With MACE-MPA-0 (machine-learned potential), we obtain for BaSrZnB2O6 (space group Cm) a B<sub>0</sub> of 67 GPa. Calculations on C<sub>12</sub>H<sub>12</sub>AgK<sub>5</sub>N<sub>2</sub>O<sub>22</sub>S<sub>4</sub> (space group P-1) with r2SCAN+rVV10 yield a stiffness coefficient c<sub>45</sub> of -3.8 GPa, a stiffness coefficient c<sub>46</sub> of 1.1 GPa and a stiffness coefficient c<sub>56</sub> of -2.1 GPa. With r2SCAN meta-GGA, we obtain for TaFe<sub>2</sub>B<sub>2</sub> (space group I4/mmm) an interband contribution to ε<sub>2</sub> at 0.5 eV of 70, an interband contribution to ε<sub>2</sub> at 0.75 eV of 41, an interband contribution to ε<sub>2</sub> at 1 eV of 30, an interband contribution to ε<sub>2</sub> at 1.25 eV of 25, an interband contribution to ε<sub>2</sub> at 1.5 eV of 24 and an interband contribution to ε<sub>2</sub> at 2 eV of 21. Calculations on D03 TaW<sub>3</sub> with r2SCAN meta-GGA yield an unscreened plasma energy ħω_pl of 7.1 eV, a v<sub>F</sub>,rms of 0.90 ×10⁶ m/s, an Allen–Dynes logarithmically averaged phonon energy of 18 meV, an Allen–Dynes root-mean-square phonon frequency ω<sub>2</sub> of 20 meV, an electron-phonon coupling constant λ times mean square phonon energy of 81 meV² and a phonon energy at 50% of the integrated e-ph coupling strength λ of 20 meV. Calculations on FeAl<sub>2</sub>TeO<sub>8</sub> (space group Cmmm) (300 K) with r2SCAN+U yield a third-order anharmonic force in classically sampled thermal configurations as a percent of the harmonic force of 11, a percent of heat-carrying phonon scattering due to four-phonon processes of 3 and a percentage of lattice thermal conductivity from wave-like tunnelling of 1. With r2SCAN meta-GGA, we obtain for AgCu<sub>2</sub>TaTe<sub>2</sub>S<sub>2</sub> (space group I-4m2) a B<sub>0</sub> of 33 GPa. Calculations on Pd<sub>3</sub>Pt<sub>2</sub> (space group I4/mmm) with r2SCAN meta-GGA yield an ε<sub>1</sub> at 633 nm of -21 and a dielectric loss factor ε″ at 633 nm wavelength of 20. With r2SCAN meta-GGA, we obtain for zinc-blende ZnSe (space group F-43m) a shear modulus of elasticity of 30.1 GPa and a Young's modulus E of 78.3 GPa. When ZnSe (F-43m) is measured, the shear modulus is 28.9 GPa (polycrystal, ultrasonic pulse-echo overlap) and the Young's modulus is 70.3 GPa (polycrystal, CVD material). With GLLB-SC, we obtain for ScCuS<sub>2</sub> (space group R-3m) a calculated energy gap of 2.88 eV. In the lab, ScCuS2 (P3m1) shows a band gap of 2.05 eV (powder, diffuse reflection spectroscopy). With HSE06 with r2SCAN's spin-orbit shift, we obtain for the 2D heterostructure ZrS<sub>3</sub>/SnS<sub>2</sub> a calculated bandgap of SnS<sub>2</sub> of 2.457 eV and a calculated bandgap of ZrS<sub>3</sub> of 2.013 eV. With r2SCAN with spin–orbit coupling, we obtain for mobile electrons in CuAu-ordered CuAlSe<sub>2</sub> a Seebeck coefficient α for a doping density of 1e+18/cm³ at 300 K of -305 μV K⁻¹, a Seebeck coefficient α for a doping density of 1e+19/cm³ at 300 K of -130 μV K⁻¹ and a Seebeck coefficient α for a doping density of 1e+20/cm³ at 300 K of -36 μV K⁻¹. Calculations on the point defect P<sub>N</sub> in beta-Ca<sub>3</sub>N<sub>2</sub> with r2SCAN with HSE06 band edges yield a charge-state transition level (0/+1) referenced to the VBM of 0.22 eV and a charge-state transition level (0/+1) under the CBM of 1.49 eV. Calculations on Li<sub>2</sub>ZnSi (space group F-43m) with r2SCAN meta-GGA yield a directionally averaged hole effective mass (harmonic mean) of 0.124 m0. Calculations on Zn<sub>5</sub>Ga<sub>2</sub> (space group Ibam) with r2SCAN meta-GGA yield a smallest zinc–zinc separation d<sub>min</sub> of 2.52 Å and a nearest-neighbour Zn–Ga distance of 2.74 Å. Calculations on CuPtGaO<sub>4</sub> (space group Imma) with r2SCAN+U yield a mean Bader atomic volume of copper of 13.5 Å³, a mean Bader atomic volume of platinum of 12.8 Å³, a mean Bader atomic volume of gallium of 7.1 Å³ and a mean Bader atomic volume of oxygen of 11.1 Å³. Calculations on TaWSe<sub>4</sub> (space group P-6m2) with r2SCAN+rVV10 yield a n(Ta 5d) per atom summed over filled states of 3.9, a n(W 5d) per atom summed over filled states of 5.0, a DOS-weighted average of E − E<sub>F</sub> over occupied W 5d states of -3.07 eV, a n(Se 4p) per atom summed over filled states of 4.3 and a DOS-weighted average of E − E<sub>F</sub> over occupied Se 4p states of -3.41 eV. With r2SCAN+rVV10, we obtain for Ni5GaTe2 (space group I4/mmm) an ε<sub>1</sub> at 633 nm of -4.7 and a dielectric loss factor ε″ at 633 nm wavelength of 25. With r2SCAN+rVV10, we obtain for melt-quenched amorphous AlSiPO<sub>x</sub> (Al:Si:P = 57:36:7) (remark: a learned potential made the glass) a mean Born charge of Al of 2.72 e, a mean Born charge of O of -1.67 e, a mean Born charge of P of 3.54 e and a mean Born charge of Si of 3.13 e. Calculations on the 119Sn Mössbauer parameters of CaCu<sub>8</sub>Sn<sub>3</sub> (space group P3m1) with r2SCAN meta-GGA yield an average isomer shift relative to CaSnO<sub>3</sub> or SnO<sub>2</sub> of 2.14 mm/s. Calculations on the point defect La<sub>Ca</sub> in Ca<sub>3</sub>Ga<sub>2</sub>P<sub>4</sub> (space group C2/c) (at (0.12, 0.37, 0.98), Wyckoff 8f) with r2SCAN with HSE06 band edges yield a no. of unpaired e⁻ (charge +1) of 0.00 and a no. of unpaired e⁻ (charge 0) of 1. Calculations on SrPdZn<sub>2</sub>In (space group Imm2) with MACE-MPA-0 (machine-learned potential) (remark: without LO-TO splitting) yield a highest-frequency Γ mode without LO–TO splitting of 149 1/cm. Calculations on In<sub>2</sub>SnAs<sub>3</sub> (space group Imm2) with r2SCAN+rVV10 yield a spectral reflectance R(λ) at 450 nm of 37 %, a spectral reflectance R(λ) at 550 nm of 37 %, a spectral reflectance R(λ) at 633 nm of 33 % and a spectral reflectance R(λ) at 650 nm of 32 %. With r2SCAN meta-GGA, we obtain for HfZrPd2 (space group Pmc21) a hyperbolic bandwidth of 0.00 eV and an average interband dielectric loss factor ε″ over the 800–2500 nm band of 38. With r2SCAN meta-GGA, we obtain for Sc<sub>3</sub>Os<sub>3</sub>Ge<sub>2</sub>Si (space group P-62m) a phonon contribution to the basal-plane electrical resistivity at 300 K of 534.2 μΩ-cm, a phonon-limited resistivity along the c axis at 300 K of 39.09 μΩ-cm, an electron-phonon coupling parameter of 0.390 and a conduction-electron mean free path at 300 K of 4.038 nm.